DFT results

Formula, Space group, Case, Theory, Result, expt.
hcp rhenium, #194, -, r2SCAN, lowest optical phonon frequency at Γ (imaginary shown as negative) 33.26 cm^-1, -
CoAl7, #12, -, PBEsol, lowest optical phonon frequency at Γ (imaginary shown as negative) 98.83 cm^-1, -
ordered Mg0.5Zn0.5O, #187, "ε_[1-100] = +2%, uniaxial", PET-OMat-S (machine-learned potential), lowest optical phonon frequency at Γ (imaginary shown as negative) 191.2 cm^-1, -
CoPtNiAl3, #99, -, SevenNet-l3i5 (machine-learned potential), lowest optical phonon frequency at Γ (imaginary shown as negative) 60.72 cm^-1, -
ZrW3Al2C2, P3m1, -, PBEsol, lowest optical phonon frequency at Γ (imaginary shown as negative) 63.61 cm^-1; phonon-limited basal-plane resistivity at 300 K 17.97 micro-ohm cm; phonon-limited electrical resistivity ρ_c at 300 K 369.2 micro-ohm cm; electron-phonon coupling constant λ 0.362; electronic mean free path at T = 300 K 7.219 nm, -
Pb, I41/amd, -, PBEsol, lowest optical phonon frequency at Γ (imaginary shown as negative) 18.15 cm^-1, -
B2 ruthenium aluminide, -, "biaxially strained by +2.4% in the (001) plane, cell otherwise fixed", PBEsol, lowest optical phonon frequency at Γ (imaginary shown as negative) 288.9 cm^-1; phonon-limited basal-plane resistivity at 300 K 8.091 micro-ohm cm; phonon-limited electrical resistivity ρ_c at 300 K 7.936 micro-ohm cm; electron-phonon coupling constant λ 0.399; electronic mean free path at T = 300 K 7.619 nm, "unstrained RuAl (Pm-3m): resistivity 14.3 μΩ cm (polycrystal, 300 K, van der Pauw)"
NbZr2TiN4, #123, -, PBEsol, lowest optical phonon frequency at Γ (imaginary shown as negative) 156.8 cm^-1, -
NiCuAl2, #123, -, r2SCAN, lowest optical phonon frequency at Γ (imaginary shown as negative) 156.8 cm^-1; phonon-limited basal-plane resistivity at 300 K 5.405 micro-ohm cm; phonon-limited electrical resistivity ρ_c at 300 K 6.034 micro-ohm cm; electron-phonon coupling constant λ 0.227; electronic mean free path at T = 300 K 23.95 nm, -
AlB2-type scandium diboride, -, 1.5 GPa, PBE, lowest optical phonon frequency at Γ (imaginary shown as negative) 419.9 cm^-1, -
TaVN, #156, -, PET-OMat-S (machine-learned potential), lowest optical phonon frequency at Γ (imaginary shown as negative) 131.2 cm^-1, -
MgSiCSe, #160, -, PBEsol, lowest optical phonon frequency at Γ (imaginary shown as negative) 109.9 cm^-1, -
Ta2VN3, #187, -, PBEsol, lowest optical phonon frequency at Γ (imaginary shown as negative) 133.8 cm^-1, -
Ta3HfC4, #123, -, r2SCAN, lowest optical phonon frequency at Γ (imaginary shown as negative) 116.6 cm^-1, -
ordered Ga0.5Sc0.5N, #160, with the lattice vectors of GaAlN2, PBEsol, lowest optical phonon frequency at Γ (imaginary shown as negative) 85.27 cm^-1, -
ordered HgS0.5Te0.5, #156, -, PBEsol, lowest optical phonon frequency at Γ (imaginary shown as negative) 17.43 cm^-1, -
PbBi2TiO6, #146, -, PBEsol, lowest optical phonon frequency at Γ (imaginary shown as negative) 77.31 cm^-1; average high-frequency dielectric constant 7.645; direction-averaged n(0) 2.765; birefringence (n_e − n_o) -0.224, -
CoPdCuIn, #216, -, PET-OMat-S (machine-learned potential), lowest optical phonon frequency at Γ (imaginary shown as negative) 128.2 cm^-1, -
ordered Sc0.5In0.5N, #156, -, PET-MAD-S 1.6 (machine-learned potential), lowest optical phonon frequency at Γ (imaginary shown as negative) 128.4 cm^-1, -
rock-salt tantalum carbide, #225, -1.6% equibiaxial strain in (001), r2SCAN, lowest optical phonon frequency at Γ (imaginary shown as negative) 511.0 cm^-1, -
rosiaite (lead metaantimonate), -, 12 GPa, PBEsol, lowest optical phonon frequency at Γ (imaginary shown as negative) 81.23 cm^-1, -
TaWMo2, #225, -, PBEsol, lowest optical phonon frequency at Γ (imaginary shown as negative) 166.4 cm^-1; electron-phonon coupling constant λ 0.262; electronic mean free path at T = 300 K 17.76 nm, -
B3 aluminum phosphide, -, +2.25% equibiaxial strain in (001), PET-OMAD-S (machine-learned potential), lowest optical phonon frequency at Γ (imaginary shown as negative) 417.1 cm^-1, -
ScIn2AlN4, #156, with the lattice vectors of ScIn2GaN4, r2SCAN, lowest optical phonon frequency at Γ (imaginary shown as negative) 71.98 cm^-1, -